Calculated properties

Within r2SCAN, SrRu2O6 in P63/mcm is found to have a rms displacement along one axis at 0 K (Sr) of 0.042 Å, a rms displacement along one axis at 0 K (Ru) of 0.033 Å and a rms displacement along one axis at 0 K (O) of 0.057 Å.
Within r2SCAN+rVV10, LaCr2As3 in P63/mmc is found to have a volume of 20 Å³/atom.
Within HSE06, cubic barium silicide is found to have a calculated band gap of 0.4 eV. Experiment gives BaSi2 (Pnma) a band gap of 1.3 eV.
Within r2SCAN+rVV10, C4H5N5O4 in Pc, no. 7 is found to have a volume of 9 Å³/atom. In experiments on it, the volume is 9.87 Å³/atom (170 K, diffraction).
Within HSE06, Fe2WCSn in P4/mmm is found to have an elastic constant C13 of 41.24 GPa, an elastic constant C33 of 437.7 GPa, an elastic constant C44 of 83.93 GPa, a largest spin moment on one atom of 2.601 μB, a Poisson's ratio (Hill average) of 0.230 and a longitudinal speed of sound in a polycrystal of 5.286 km/s.
Nb6Mo5Os in Immm, no. 71 was studied in r2SCAN, where its mean energy of a set of vacancies equals 2.83 eV.
Cs3(HSeO4)(SeO4) in P21/m, no. 11 was studied in r2SCAN, where its volume equals 20 Å³/atom. When it is measured, the volume is 18.91 Å³/atom (diffraction).
Within r2SCAN+U, pyroxene CaMnGe2O6 is found to have an electron mass (at 2° from c) of 0.38 m_e, an electron mass (at 2° from the normal to the bc plane) of 0.40 m_e and an electron mass (along b) of 0.43 m_e.
CsCmO3 in Pm-3m, no. 221 was studied in r2SCAN, where its interband ε2 (0.5 eV) equals 14, its interband ε2 (0.75 eV) equals 3.8, its interband ε2 (1 eV) equals 20, its interband ε2 (1.25 eV) equals 21, its interband ε2 (1.5 eV) equals 8.9 and its interband ε2 (2 eV) equals 3.0.
Ba2Au3GaAl4 in P-4m2, no. 115 was studied in r2SCAN, where its states at Fermi level with spin-orbit coupling equals 0.53 per eV per atom.
Hf2ON2 in P1 was studied in r2SCAN, where its distance to the next valence band equals 0.06 eV.
Within r2SCAN, zinc metagermanate in Pnma, no. 62 is found to have a thermal expansion at 300 K (a) of 11.8 ppm/K, a thermal expansion at 300 K (b) of 6.0 ppm/K and a thermal expansion at 300 K (c) of 6.7 ppm/K.
Ba2C3 in Pnnm was studied in revTPSS, where its formation energy equals -0.2 eV/atom.
Within r2SCAN+U, Mg3VO4 in I4132 is found to have a net magnetic moment of 0.0 μB/atom.
RhCoNiAl3 in P4mm was studied in PBEsol+DMFT, where its largest lasting moment of a d shell in the paramagnet equals 0.294 μB and its largest instantaneous moment of a d shell equals 1.345 μB.
A neutral interstitial N atom (N(i)) in Pd2Te3 in R-3, no. 148 (40 atoms/cell) was studied in PBEsol, where its density of states within about 0.4 eV of the Fermi level equals 0.481 states/eV per atom.
Within LDA against the same mixture relaxed again, CaPd4Te2 in P42/mnm, no. 136 (compare: mixture) is found to have an energy in LDA above the mixture of its competing phases of 0.0 meV per atom.
Within r2SCAN, a vacancy–H defect pair (V(O)–H(i)) in A-lanthanum(III) oxide is found to have a binding energy (positive if they attract) (v_O(+2) + H_i(+1) → v_O–H_i(+3)) of -0.37 eV and a binding energy (positive if they attract) (v_O(-2) + H_i(-1) → v_O–H_i(-3)) of 0.18 eV.
Within r2SCAN, Li2B4O7 in I41cd (temperature: 300) is found to have a lattice thermal conductivity in its best direction at 300 K by the Boltzmann equation in r2SCAN of 3.19 W/(m K), a mean lattice thermal conductivity with one isotope of each element at 300 K by the Boltzmann equation in r2SCAN of 2.90 W/(m K), a share of the heat-carrying phonons' scattering that is by four-phonon collisions at 300 K by the Boltzmann equation in r2SCAN of 7.0 %, a free path beyond which half of the heat is carried at 300 K by the Boltzmann equation in r2SCAN of 20.6 nm, a lattice thermal conductivity along a at 300 K by the Boltzmann equation in r2SCAN of 3.19 W/(m K) and a lattice thermal conductivity along b at 300 K by the Boltzmann equation in r2SCAN of 3.19 W/(m K).
Within r2SCAN+U, CrZrSbO6 in P42nm, no. 102 is found to have a lowest optical vibration at Γ of 91 cm⁻¹.
C6H8AgBrN2 in P21/c was studied in r2SCAN+rVV10, where its hole mass (along b) equals 4.0 m_e, its hole mass (at 13° from the normal to the ab plane) equals 11 m_e and its hole mass (at 13° from a) equals 19 m_e.
A Ge–Zr defect pair (GeY–ZrY) in cubic yttrium(III) oxide in Ia-3, no. 206 was studied in HSE06, where its metastable transition level above valence band (+2/+1) equals 3.78 eV, its metastable transition level below conduction band (+2/+1) equals 1.88 eV, its metastable transition level above valence band (+1/0) equals 2.83 eV and its metastable transition level below conduction band (+1/0) equals 2.82 eV.
Within r2SCAN, Fe15Rh in Pm-3m, no. 221 is found to have a plasma frequency of 5.53 eV, a rms Fermi velocity of 4.26 ×10⁵ m/s, a resistivity times mean free path of 9.00 ×10⁻¹⁶ Ω m² and a spin polarisation of current of 42 %.
V6AuSi in Pm-3, no. 200 was studied in r2SCAN, where its shear modulus equals 102 GPa, its Young's modulus equals 263 GPa, its Poisson ratio equals 0.29, its density equals 8.13 g/cm³, its hydrostatic bulk modulus equals 205 GPa and its universal anisotropy index equals 0.10.
Ca3Mn2N4 in Pnna was studied in r2SCAN, where its formation energy equals -0.9 eV/atom.
Within r2SCAN, Al5S8 in F-43m, no. 216 is found to have a states at the Fermi level per eV per atom of its element (Al 3p) of 0.021 and a states at the Fermi level per eV per atom of its element (S 3p) of 0.58.
The (101) surface of LaTi2Ga4 in I4/mmm (12.7 Å film) was studied in mBEEF, where its density of states within about 0.2 eV of the Fermi level equals 0.898 states/eV per atom.
Within r2SCAN, Ba3Ag3Sn8 in C2/m is found to have a states at the Fermi level of 0.31 per eV per atom.
Within r2SCAN+U, Sr3Mn2PuO9 in C2/m, no. 12 is found to have a distance to the next valence band of its spin of 0.08 eV.
C14H18ClN3O4 in P-1 was studied in HSE06, where its calculated least direct gap equals 3.11 eV and its calculated band gap with spin-orbit coupling equals 3.11 eV.
MoMnAs in P4/nmm, no. 129 was studied in LDA (remark: not the ground state), where its calculated band gap equals 0.0 eV.
potassium monouranate in I4/mmm, no. 139 was studied in r2SCAN, where its mean Bader charge (K) equals 0.86 e, its mean Bader charge (U) equals 2.96 e and its mean Bader charge (O) equals -1.17 e.